First-principles data

C19Cr2Fe3O19Sb2 (P-1), -2% uniaxial strain along [010]
functional: HSE06 hybrid DFT
computed smallest direct gap: 2.811 eV

Ag2ZnSiS4 (Pc), at 3 GPa
functional: HSE06 hybrid DFT
computed smallest direct gap: 3.211 eV
harmonic average of the effective mass of holes over crystal directions: 0.814 m_0
measured: Ag2ZnSiS4 (Pc) at ambient pressure: optical gap 3.28 eV

2H-CuAlO2 (P63/mmc), -2.4% biaxial strain in the (11-20) plane
functional: r²SCANh
computed smallest direct gap: 3.617 eV

tetragonal scheelite BiVO4 (I41/a)
functional: HSE06 hybrid DFT
computed smallest direct gap: 3.490 eV

zinc-blende InP (F-43m), -2.25% biaxial strain in the (110) plane, other dimensions held
functional: HSE06 hybrid DFT
computed smallest direct gap: 1.593 eV
measured: unstrained InP (sphalerite, F-43m): band gap 1.35 eV (at Γ)

KAu₂PSe₄ (I222), 1.5 GPa
functional: mBJ
computed smallest direct gap: 1.159 eV

Zn₈S₆TeSe (Pm)
functional: HSE06 hybrid DFT
computed smallest direct gap: 2.804 eV
harmonic average of the effective mass of holes over crystal directions: 0.472 m_0

(100)-oriented Cd₃SSeTe surface (Imm2), d_slab = 6.5 Å
functional: GGA-PBEsol
computed smallest direct gap: 1.241 eV

Rb₂Cs₂HgP₂ (R3̄m)
functional: HSE06 hybrid DFT
computed smallest direct gap: 1.650 eV

C₂H₈MgN₂O₄Te₂ (P2₁/c), 8 GPa
functional: DD-RSH-CAM
computed smallest direct gap: 3.913 eV

Ga₂AlN₃ (P3m1), biaxial ε∥ = -1%, (0001) plane
functional: rVV10
computed smallest direct gap: 2.445 eV
measured: Ga2AlN3 (alloy, P63mc): band gap 4.09 eV (film, photoluminescence peak)

In4Ga3AlAs8 (P-4m2), -1.5% uniaxial strain along [110]
functional: TASK
computed smallest direct gap: 1.007 eV